First-principles data

- beta-NaFeO2-type LiGaSe2: AM05 unit cell dimension a 6.884 angstrom, b lattice parameter 8.295 angstrom, lattice parameter c 6.593 angstrom [expt.: a = 6.832, b = 8.237, c = 6.535 Å (diffraction, on the paper's own axes)]